Reported measurements

| formula | unit cell volume [Å³], measured |
|---|---|
| K2ReCl6 (K2PtCl6 type, Fm-3m, 36 atoms per cell, 120 K) | 940 |
| LaSi (Cmcm, Z = 8) | 408 |
| BiPO4 (P3121, 18 atoms per cell, diffraction) | 272 |
| CaCl2(H2O)6 (antarcticite, P321, 21 atoms per cell, single crystal) | 213 |